Simulation summary

With HSE06, we obtain for Li2CePuCl8 (No. 10) a theoretical min. direct gap of 3.63 eV.
Calculations on BaSrAuO3 (C2/m) with r2SCAN yield a theoretical min. direct gap of 0.06 eV.
Calculations on KNa2PO4 (No. 121) with HSE06 yield a theoretical min. direct gap of 6.39 eV.
With HSE06, we obtain for Cs2PbF4 (No. 139) a theoretical min. direct gap of 4.53 eV, a theoretical electronic band gap Eg with SOC included of 3.74 eV and a theoretical smallest direct gap including spin–orbit coupling (SOC) of 3.74 eV.
With HSE06, we obtain for SrCoRuO5 (No. 15) a theoretical min. direct gap of 1.99 eV.
With HSE06, we obtain for In3GaN4 (No. 121) a theoretical min. direct gap of 0.93 eV and a theoretical electronic band gap Eg with SOC included of 0.92 eV.
Experimentally, YInO3 (P63cm) has a band gap of 3.8 eV (powder, diffuse reflectance edge). Calculations on YInO3 (P63cm) with HSE06 yield a theoretical min. direct gap of 3.90 eV and a theoretical electronic band gap Eg with SOC included of 3.60 eV.
With HSE06, we obtain for PuTeBr (No. 63) a theoretical min. direct gap of 2.31 eV.
Calculations on CaAs4 (No. 92) with HSE06 yield a theoretical min. direct gap of 1.78 eV and a theoretical electronic band gap Eg with SOC included of 1.72 eV.
Calculations on stannite CuZn2GaS4 with HSE06 yield a theoretical min. direct gap of 2.63 eV and a theoretical electronic band gap Eg with SOC included of 2.62 eV.
With HSE06, we obtain for C13H9BrO (No. 2) a theoretical min. direct gap of 4.01 eV and a theoretical electronic band gap Eg with SOC included of 3.98 eV.
Calculations on Tl3MnCl5 (No. 140) with HSE06 yield a theoretical min. direct gap of 3.92 eV and a theoretical electronic band gap Eg with SOC included of 3.66 eV.